r²SCAN+rVV10 gives the (010) surface of C12H10MgO5S (C2/c) (ending in S over 2 O, from the bulk band edges) a VBM depth below vacuum of 6.0 eV.
r2SCAN meta-GGA predicts that CoNiSi₄ (R3̄m, rhombohedral) has an average QTAIM charge of Co of -1.14 e, an average QTAIM charge of Ni of -1.09 e and an average QTAIM charge of Si of 0.56 e.
r²SCAN+rVV10 gives C16H14Cl2Mo2N6O5 (P-1) an E_above_hull of 232 meV per atom, an E_coh per atom of 5.12 eV per atom and a crystallographic density Dx of 2.01 g/cm3.
r²SCAN+D3(BJ) gives Sc₂S₂O₆ClF (Pm, monoclinic) an orientationally averaged electronic relative permittivity εr,∞ of 3.027 and a n∞ (orientational average) of 1.740.
HSE06 + spin-orbit coupling gives mobile electrons in Sr₂ZnTe₂F₂ (P4̄m2, tetragonal) a S at carrier concentration 1e+18 cm⁻³ and T = 900 K of -528 μV K⁻¹, a S at carrier concentration 1e+19 cm⁻³ and T = 900 K of -337 μV K⁻¹, a S at carrier concentration 1e+20 cm⁻³ and T = 900 K of -195 μV K⁻¹ and a S at carrier concentration 1e+21 cm⁻³ and T = 900 K of -137 μV K⁻¹.
r2SCAN meta-GGA predicts that Ta₂Nb₅W₅ (C2/m, monoclinic) has an imaginary part of the interband dielectric function at 3 eV of 20 and an imaginary part of the interband dielectric function at 5 eV of 23.
r²SCAN+rVV10 with HSE06 band edges predicts that Pnma YAlO3(001) on R3c BiAlO3(11-20) has a valence band step from BiAlO₃ to YAlO₃ of -0.460 eV and a conduction band step from BiAlO₃ to YAlO₃ of 3.22 eV.
r²SCAN+rVV10 gives Rb₂IrCl₄F₂ (C2/m, monoclinic) an electron occupation of the 4p subshell per rubidium atom of 6.0, a VBM-referenced center of mass of the occupied Rb 4p partial DOS of -9.44 eV, an electron occupation of the 5d subshell per iridium atom of 6.8, a VBM-referenced center of mass of the occupied Ir 5d partial DOS of -3.29 eV, an electron occupation of the 3p subshell per chlorine atom of 5.4 and a VBM-referenced center of mass of the occupied Cl 3p partial DOS of -2.73 eV.
r2SCAN meta-GGA gives chromium diantimonide (CrSb₂) (C2/c, monoclinic) a maximum magnetic moment on an individual atom of 3.40 Bohr magnetons, a μ_0M_s of 0.50 T and an absolute value of the spin polarization at EF of 4 %. In experiments on CrSb2 (I4/mcm), the saturation moment per atom is 0.4 μB (saturation moment). In experiments on CrSb2 (marcasite/loellingite type, Pnnm), the ordered moment is 1.94 μB (for Cr, 4 K, neutron diffraction).
r2SCAN meta-GGA predicts that Sc6NbAl5 (Immm) has a worst-axis ρ0λ of 62.7 ×10⁻¹⁶ Ω m².
r2SCAN meta-GGA gives CrNiPt₃ (Cmcm, orthorhombic) a main component Vzz of the EFG tensor at Cr of -0.41 ×10²¹ V/m², a Cr quadrupolar coupling magnitude of 1.50 MHz, a highest nuclear quadrupole resonance frequency of chromium of 0.794 MHz, a main component Vzz of the EFG tensor at Ni of -3.41 ×10²¹ V/m² and an EFG asymmetry parameter η at the Ni site of 0.96.
r²SCAN + spin-orbit coupling gives RuGa₃ (P4₂/mnm, tetragonal) a SOC-induced valence-band spin splitting of 0.00 meV, a spin-splitting parameter α of the valence band of 0.00 eV Å, a spin-orbit-induced spin splitting in the conduction band of 0.00 meV and a conduction-band spin-splitting coefficient α of 0.00 eV Å.
r2SCAN meta-GGA gives BaLa₂Mn₆Si₆ (I4/mmm, tetragonal) a V/N of 20 A^3/atom.
r²SCAN with HSE06 band edges gives the Hf vacancy in Hf₃GeO₈ (I4̄2m, tetragonal) (2a position with (x, y, z) = (0, 0, 0)) (remark: further charges may be stable) an unpaired-spin count for q = +2 of 0.00, an unpaired-spin count for q = -3 of 1 and an unpaired-spin count for q = -4 of 0.00.
DFT (PBEsol) gives Pb₅SnS₄Se₂ (P3̄m1, trigonal) (+2.4% (112̄0) biaxial strain) a V/N of 27 A^3/atom.
r²SCAN+U gives Na2BaFeV2O8 (C2/m) an effective DOS Nv (T = 300 K) of 8.1e+19 cm⁻³, an energy offset ΔE to the next same-spin valence band of 2.30 eV and an energy spacing ΔE between the α- and β-spin valence-band tops of 1.70 eV.
r²SCAN shifted to the HSE06 gap predicts that potassium tetrahydridozincate (K₂ZnH₄) (Pnma, orthorhombic) has a refractive index along the a axis at 589 nm of 1.74, a refractive index nb at 589 nm of 1.74 and a real part of the refractive index for E ∥ c at 589 nm of 1.73.
r²SCAN+rVV10 predicts that C16H13ClN2S (P-1) has a heat of formation of 0.0 eV per atom.
r2SCAN meta-GGA predicts that Na₂BeGeSe₄ (I4̄, tetragonal) has an E_above_hull of 17 meV per atom, an E_coh per atom of 3.39 eV per atom and a crystallographic density Dx of 3.81 g/cm3.
r2SCAN meta-GGA gives a neutral Lu vacancy in LuBiO4 (C2/c) (Lu-rich) an unrelaxed defect formation energy of 16.69 eV and a change in total magnetization of 1 Bohr magnetons.
r2SCAN meta-GGA predicts that NbW₅Mo (Fmm2, orthorhombic) (+2% (010) biaxial strain) has a V/N of 16 A^3/atom.
r²SCAN+rVV10 gives Sc₂BiSe (R3̄m, rhombohedral) an area-weighted mean surface energy from the Wulff construction of 0.62 J m-2, a relative area of the most exposed facet family in the Wulff construction of 100 %, a flatness of the equilibrium crystal habit of 1, an elongation ratio of the Wulff shape of 1.02, a sphericity Ψ of the equilibrium particle shape of 0.81 and a formation energy at a particle size of 5 nm of -1.182 eV per atom.
r2SCAN meta-GGA predicts that LiAlSiS₄ (I4̄, tetragonal) has a crystallographic density Dx of 2.17 g/cm3, an energy above the convex hull of competing phases of 18 meV per atom and an E_coh per atom of 4.24 eV per atom.
r²SCAN+U gives Cs₂NiCoO₄ (C2, monoclinic) a heat of formation of -1.2 eV per atom.
HSE06 hybrid DFT gives Ti₂VC₃ (Immm, orthorhombic) a min. optical phonon freq. at Γ (imag. as negative) of 231.9 cm-1.
r²SCAN+rVV10 predicts that SrGe₂S₅ (Fd3̄m, cubic) has an avg. Bader vol. (Sr) of 21.2 Å³, an avg. Bader vol. (Ge) of 12.3 Å³ and an avg. Bader vol. (S) of 30.3 Å³.
r2SCAN meta-GGA predicts that TiMo₂Al₂ (P4/mbm, tetragonal) has a V/N of 15 A^3/atom.
r²SCAN+rVV10 predicts that a film of Pm3̄m FeNi₃(100) on P4₂/nmc HfO₂(001) has a d_min (film–substrate) of 1.98 angstrom and an interfacial dipole of 0.28 eV.
r²SCAN+rVV10 gives single-layer MoSSe (S side down) in contact with Pb(111) an unrelaxed interfacial cleavage energy of 0.460 J m-2, an interfacial spacing of 3.20 angstrom, a contact work function of 3.88 eV and a change in vacuum level upon adsorption of the 2D material of 0.0778 eV.
r2SCAN meta-GGA predicts that ErOs2Si2 (I4/mmm) has a G-modulus of 90.0 GPa, an elastic modulus of 232 GPa, a Poisson's ratio of 0.29, a crystallographic density Dx of 12.2 g/cm3, a bulk modulus (K) of 184 GPa and a universal anisotropy index A^U of 0.16.
r²SCAN+rVV10 with HSE06 band edges predicts that P3̄m1 AgScSe₂(101̄0) covered by F4̄3m ZnS(111)A has a valence band step from AgScSe₂ to ZnS of -1.75 eV and a conduction band step from AgScSe₂ to ZnS of 0.299 eV.
r²SCAN+rVV10 predicts that the (31-1) surface of In3AsSe3 (Cm) has a surface formation energy of 0.6 J m-2.